crystal	symmetry	system	functional	result	lab value
Sn2Al3RuSc3	P-62m	-	DFT-r2SCAN	cell length a 6.974 Å; c-axis lattice parameter 4.184 Å; calculated density 5.222 g/cm^3; mean NN distance 2.694 Å	-
In2LiAsS2	I-4m2	-	DFT-r2SCAN	cell length a 4.140 Å; c-axis lattice parameter 17.20 Å; calculated density 4.231 g/cm^3; mean NN distance 2.493 Å	-
Sr5MoCr4O15	P1	-	PBE+U	cell length a 5.541 Å; b 5.544 Å; c-axis lattice parameter 11.79 Å	-
PtSn2HfS8	C2/m	-	DFT-PBEsol	cell length a 12.44 Å; b 7.349 Å; c-axis lattice parameter 6.998 Å; calculated density 5.417 g/cm^3; mean NN distance 2.453 Å; β (conventional cell) 123.7 deg	-
Ni8N	Fm-3m	ferromagnetic	DFT-PBEsol	cell length a 7.119 Å; calculated density 8.903 g/cm^3; mean NN distance 1.984 Å	Ni8N (Fm-3m): a = 7.25 Å (film, electron diffraction)
TaFeIrAl	I-4m2	Sn substituting for Al, 1 in 8	DFT-PBEsol	cell length a 4.309 Å; c-axis lattice parameter 6.110 Å; average bond length at the dopant site (8 nearest neighbors) 2.696 Å; ΔV_atom/V_atom 1.478 %	-
Pt2Mo3W3	P-4m2	(001)-plane biaxial strain: +1.2%	DFT-r2SCAN	cell length a 4.017 Å; c-axis lattice parameter 7.771 Å; calculated density 16.29 g/cm^3; mean NN distance 2.793 Å; minimum distance from Mo to its nearest neighbors 2.792 Å; longest Mo bond length in the first coordination shell 2.840 Å	-
Al2Pt3Sr	P6/mmm	Si-for-Al substitution (Si_Al), 25% Si-doped	DFT-r2SCAN	cell length a 5.681 Å; c-axis lattice parameter 3.868 Å; average bond length at the dopant site (6 nearest neighbors) 2.500 Å; ΔV_atom/V_atom -1.192 %	-
Hf3Zr2SSe9	P3m1	Sb substituting for Se (site 1 of 9), 1 in 36	r2SCAN+D3(BJ)	cell length a 3.752 Å; c-axis lattice parameter 30.99 Å; average bond length at the dopant site (3 nearest neighbors) 2.937 Å; ΔV_atom/V_atom 0.418 %	-
HgZn3SeTe3	Pmm2	-	DFT-HSE06	cell length a 4.337 Å; b 8.715 Å; c-axis lattice parameter 6.110 Å; calculated density 6.173 g/cm^3; mean NN distance 2.607 Å; minimum distance from Te to its nearest neighbors 2.653 Å	-
CsCl-type CsBr	Pm-3m	-	DFT-r2SCAN	cell length a 4.322 Å	a = 4.296 Å (CsCl type)
HgCd3Mg2Te6	P3m1	In-for-Hg substitution (In_Hg), substituted fraction x = 1/4	DFT-r2SCAN	cell length a 4.640 Å; c-axis lattice parameter 22.58 Å; average bond length at the dopant site (4 nearest neighbors) 2.909 Å; ΔV_atom/V_atom 0.824 %	-
Pd2B	Pnnm	+1.5% biaxial strain in the (001) plane	DFT-r2SCAN	cell length a 4.791 Å; b 5.209 Å; c-axis lattice parameter 3.105 Å; calculated density 9.586 g/cm^3; mean NN distance 2.109 Å; minimum distance from Pd to its nearest neighbors 2.109 Å	Pd2B (Pnnm): a = 4.692, b = 5.127, c = 3.11 Å (diffraction, on the paper's own axes); unstrained Pd2B (orthorhombic, Pnnm): density = 9.93 g/cm³ (theoretical density from lattice)
AlAgSiSe4	I-4	uniaxially strained by +2% along [001]	DFT-r2SCAN	cell length a 5.774 Å; c-axis lattice parameter 10.43 Å; calculated density 4.573 g/cm^3; mean NN distance 2.362 Å; minimum distance from Si to its nearest neighbors 2.293 Å; longest Si bond length in the first coordination shell 2.293 Å	-
YAP (AlYO3)	-	-	DFT-HSE06	cell length a 5.328 Å; b 7.359 Å; c-axis lattice parameter 5.166 Å; calculated density 5.374 g/cm^3; mean NN distance 1.970 Å; minimum distance from Al to its nearest neighbors 1.897 Å	a = 3.68 Å (perovskite, cubic or pseudocubic cell, on the paper's own axes), density = 5.35 g/cm³ (orthorhombic, single crystal, undoped)
Cd2CaP2	P-3m1	(0001)-plane biaxial strain: -2%	DFT-PBEsol	cell length a 4.167 Å; c-axis lattice parameter 7.030 Å; calculated density 5.134 g/cm^3; mean NN distance 2.639 Å; minimum distance from Cd to its nearest neighbors 2.566 Å; longest Cd bond length in the first coordination shell 3.068 Å	unstrained Cd2CaP2 (CaAl2Si2 type, P-3m1): density = 4.87 g/cm³ (X-ray density, X-ray diffraction); unstrained Cd2CaP2 (P-3m1): a = 4.277, c = 7.031 Å (diffraction)